Q: What does r2SCAN+rVV10 give for AlSbO3 (P212121)?
A: The Al-site V_zz is -1.85 ×10²¹ V/m², the electric field gradient asymmetry η at the aluminum nucleus is 0.18, the magnitude of the Al quadrupole coupling constant is 6.56 MHz, the highest nuclear quadrupole resonance frequency of aluminum is 1.96 MHz, the Sb-site V_zz is -43.4 ×10²¹ V/m² and the electric field gradient asymmetry η at the antimony nucleus is 0.56.

Q: What does r2SCAN+rVV10 give for InSbSe (Cm) (at a temperature of 300 K)?
A: The median phonon mean free path for heat conduction is 37 nm, the median velocity of the phonons responsible for heat conduction is 1.4 km/s and the τ_median of heat-conducting phonons is 26 ps.

Task: estimate the optB88-vdW result for In6N4PAs (P3m1).
Answer: volume 20.0 A^3/atom

Q: What does r2SCAN give for La2RhPt3Al4 (P-4m2) (remark: metallic, and in good metals electrons carry most of the heat)?
A: The bulk-to-shear modulus ratio is 3.69, the longitudinal sound velocity is 4.31 km/s, the shear sound velocity is 1.92 km/s, the average acoustic velocity is 2.17 km/s, the Debye temperature is 241 K and the minimum lattice contribution to the thermal conductivity is 0.63 W/(m K).

Q: What does HSE06 give for MgAg3B (P6_3/mmc) (in the MgRh3B lattice)?
A: The computed band gap E_g is 0.00 eV.

Task: estimate the r2SCAN+U result for Na2Li2MoO4 (P-1).
Answer: occupation n_4d per Mo atom 3.8, centre of gravity of the occupied Mo 4d states with respect to the top of the valence band -3.84 eV, occupation n_2p per O atom 5.2 and centre of gravity of the occupied O 2p states with respect to the top of the valence band -3.37 eV

Task: estimate the MACE-MPA-0 (machine-learned potential) result for In2BP2As (Cm).
Answer: volume 21.9 A^3/atom

Q: What does r2SCAN give for ScPd2AgAl2 (P-3m1)?
A: The occupation n_3d per Sc atom is 1.7, the centroid of the occupied Sc 3d PDOS (E_F = 0) is -2.21 eV, the occupation n_4d per Pd atom is 9.3, the centroid of the occupied Pd 4d PDOS (E_F = 0) is -3.72 eV, the occupation n_4d per Ag atom is 9.7 and the centroid of the occupied Ag 4d PDOS (E_F = 0) is -5.64 eV.

Task: estimate the Boltzmann equation in r2SCAN result for MgHgTe2 (R3m).
Answer: ratio of coherence conductivity κ_c to total lattice thermal conductivity κ_L at 300 K (BTE with the r2SCAN functional) 3.94 %, ratio of maximum to minimum directional lattice thermal conductivity at 300 K from the Boltzmann transport equation with the r2SCAN functional 1.53, 300 K lattice thermal conductivity (LTC) in the lowest-κ direction from r2SCAN Boltzmann transport calculations 1.33 W/(m K), mean relative spectral width of the phonon modes at 300 K from Boltzmann transport theory at the r²SCAN level 5.44 % and average lattice thermal conductivity at 300 K (r2SCAN) 1.81 W/(m K)

Task: estimate the r2SCAN+rVV10 result for Cs2GdYTe4 (P-3m1).
Answer: paramagnetic Curie–Weiss temperature -8.2 K

Q: What does LDA give for MgScIr4 (F-43m) (remark: without LO-TO splitting)?
A: The highest-frequency Γ mode without LO–TO splitting is 286 1/cm.

Q: What does r2SCAN+rVV10 give for the (0001) surface of GeAs4Se7 (P-3m1) (terminated by Se over As, Se and Ge, from the bulk band edges)?
A: The surface electron affinity (EA) is 4.65 eV.

Task: estimate the r2SCAN result for Zr3N2 (R-3m).
Answer: reflectivity for light of wavelength 450 nm 46 %, reflectivity for light of wavelength 550 nm 52 %, reflectivity for light of wavelength 633 nm 57 % and reflectivity for light of wavelength 650 nm 57 %

Task: estimate the r2SCAN result for SrYPd4 (F-43m).
Answer: wavelength of the reflectance dip 540 nm and dip reflectance 50 %

Q: What does r2SCAN give for Cs2KRuF6 (Fm-3m)?
A: The μ_0M_s is 0.062 T.

Task: estimate the r2SCAN result for ZnPd2PtO6 (Cmmm).
Answer: phonon free energy at 50 K 71 meV per atom, phonon free energy at 100 K 69 meV per atom, phonon free energy at 200 K 61 meV per atom, phonon free energy at 298 K 45 meV per atom, phonon free energy at 600 K -37 meV per atom and phonon free energy at 1000 K -201 meV per atom

Q: What does r2SCAN+U shifted to the HSE06 gap give for SrFe4O8 (P-1)?
A: The n (λ = 589 nm, E at 25° to c) is 1.96, the n(589 nm) at 53° from the a axis is 2.33 and the index of refraction at 589 nm along a principal axis tilted 29° from b is 2.84.

Q: What does r2SCAN give for a Mn dopant on a Zn site (Mn_Zn) in LiNbO3-type ZnTiO3 (25% Mn-doped)?
A: The a is 5.115 Å, the lattice parameter c is 13.76 Å, the doped-site bond distance d_avg, averaged over the 6 nearest neighbours is 2.160 Å and the relative change in volume per atom is 0.957 %.

In the lab, MnCO3 (R-3c) shows a thermal conductivity of 3.85 W/(m K) (polycrystal, 97% dense, 304 K, measured on a machined disk).
Task: estimate the Boltzmann equation in PET-OMat, on a structure that the potential relaxed and DFT didn't result for MnCO3 (R-3c) (temperature: 300).
Answer: mean lattice thermal conductivity κ_L at 300 K (BTE, machine learning potential) 5.84 W/(m K), lattice contribution to the thermal conductivity at 300 K, maximum over all directions (Boltzmann transport, machine-learnt potential) 6.09 W/(m K), lattice thermal conductivity along the least conductive direction at 300 K (BTE, machine-learned potential) 5.72 W/(m K), anisotropy factor κ_lat(max)/κ_lat(min) at T = 300 K from the BTE with MLIP force constants 1.07, MLIP-BTE average κ_lat at 300 K with no isotope scattering 5.89 W/(m K) and MLIP-predicted mean relative line width of the phonon modes at 300 K from the Peierls-Boltzmann equation 1.90 %

Q: What does MACE-MPA-0 (machine-learned potential) give for Au2CdHfSe2Te2 (Fmm2) (remark: without LO-TO splitting)?
A: The highest-frequency Γ mode without LO–TO splitting is 196 1/cm.

Task: estimate the r2SCAN + spin-orbit coupling result for electrons as charge carriers in BaP2 (P2_1/c) (remark: The undoped crystal's own electrons and holes change the coefficient by 10 μV/K or more up to 10¹⁹ per cm³ at 900 K, and the second set's often at heavier doping and lower temperature too. Those values hang on the gap, and on giving electrons and holes the same relaxation time. r2SCAN usually makes a gap too narrow. HSE06 gives these bands a gap of 1.12 eV).
Answer: maximum power factor divided by relaxation time at 300 K 6.0 ×10¹⁰ W/(m K² s), maximum power factor divided by relaxation time at 600 K 15 ×10¹⁰ W/(m K² s) and maximum power factor divided by relaxation time at 900 K 24 ×10¹⁰ W/(m K² s)

Task: estimate the r2SCAN with HSE06 band edges result for an O dopant on a P site (O_P) in Be2Ge2AsP3 (C2) (2b position, fractional coordinates 0, 0.78, 0.5).
Answer: (0/+) level relative to the valence band maximum 0.23 eV, donor ionization energy (0/+) 1.25 eV, acceptor ionization energy (-/0) 0.87 eV and (-/0) level's depth below the conduction band minimum 0.61 eV

Q: What does HSE06 give for MgPd2Cd (Fm-3m) (remark: doubtful: it includes the strain energy of another functional's geometry)?
A: The formation energy is -0.73 eV/atom.

Q: What does LDA give for Cr2AlB (P63/mmc) (+1.6% uniaxial strain along [11-20])?
A: The computed band gap E_g is 0.00 eV.

Task: estimate the r2SCAN result for BiZnInS4 (Imma) (remark: without LO-TO splitting).
Answer: highest-frequency Γ mode without LO–TO splitting 338 1/cm

Task: estimate the r2SCAN result for Mg3Ni8Sn (R3m).
Answer: reflectivity for light of wavelength 450 nm 49 %, reflectivity for light of wavelength 550 nm 65 %, reflectivity for light of wavelength 633 nm 67 % and reflectivity for light of wavelength 650 nm 67 %

Q: What does r2SCAN shifted to the HSE06 gap give for LiCaUN3 (P2_1/m)?
A: The computed excess of the optical onset over the energy gap is 0.13 eV, the threshold energy for direct absorption of 10 per micrometer is 3.13 eV, the direct optical absorption coefficient α at λ = 589 nm is 0.00 per μm and the ideal solar cell efficiency for a 0.5 μm thick absorber with direct absorption only is 6.8 %.

Task: estimate the HSE06+D3(BJ) result for In2N (R-3m).
Answer: D(E) averaged from about 0.2 eV below to about 0.2 eV above E_F 0.212 states/eV per atom

When MoSeS (P3m1) is measured, the band gap is 1.96 eV (film, 1 layer, 13 K, scanning tunnelling spectroscopy).
Q: What does HSE06 give for MoSeS (P-3m1)?
A: The computed minimum direct energy gap is 1.96 eV and the computed E_gap with SO coupling is 1.25 eV.

In experiments on K2Sn2S5 (C2/c), the band gap is 2.36 eV (monoclinic).
Q: What does BLYP give for K2Sn2S5 (C2/c)?
A: The computed band gap E_g is 1.12 eV.

Task: estimate the r2SCAN+rVV10 result for HgGaPaCl6 (P-31c).
Answer: occupation n_5d per Hg atom 10, centre of gravity of the occupied Hg 5d states with respect to the top of the valence band -4.12 eV, occupation n_4s per Ga atom 1.9, centre of gravity of the occupied Ga 4s states with respect to the top of the valence band -3.27 eV, occupation n_4p per Ga atom 0.8 and occupation n_6d per Pa atom 2.5

Experiment gives ZnO (zincite, P63mc) a surface ionisation energy of 7.8 eV (film, nanostructure, nanocrystalline coating, surface not cleaned in vacuum, XPS valence band edge).
Q: What does HSE06 give for the (21-30) surface of ZnO (P6_3mc) (terminated by ZnO (out of Zn3O3) over Zn2O2 (out of Zn3O3) and Zn2O2, from the bulk band edges)?
A: The surface IP is 6.92 eV.